* cubic Ti₄Fe₃Pd (No. 229): DFT (r2SCAN) volume 14.1 Å³ per atom
* Re2Sb4O13 (P21/c): r²SCAN+rVV10 volume 16.1 Å³ per atom [measured: Re2Sb4O13 (P-1): volume 15.76 Å³/atom (295 K, diffraction)]
* AgCuGe2 (P-3m1): PET-OMat-S (machine-learned potential) volume 18.2 Å³ per atom
* SnGeSe4 (I-4): DFT (PBEsol) volume 28.6 Å³ per atom
* face-centered cubic Pd: DFT (PBE) volume 15.3 Å³ per atom [measured: volume 14.71 Å³/atom (diffraction)]
* orthorhombic FeCl₂ (No. 20): DFT (PBE) volume 21.3 Å³ per atom [measured: FeCl2 (R-3m): volume 21.91 Å³/atom (diffraction)]
* triclinic Rb₂U₃O₈(IO₃)₄ (No. 2): DFT (r2SCAN) volume 17.3 Å³ per atom [measured: volume 16.90 Å³/atom (diffraction)]
* cubic Li₃Sb: DFT (LDA) volume 16.5 Å³ per atom [measured: volume 17.75 Å³/atom (diffraction)]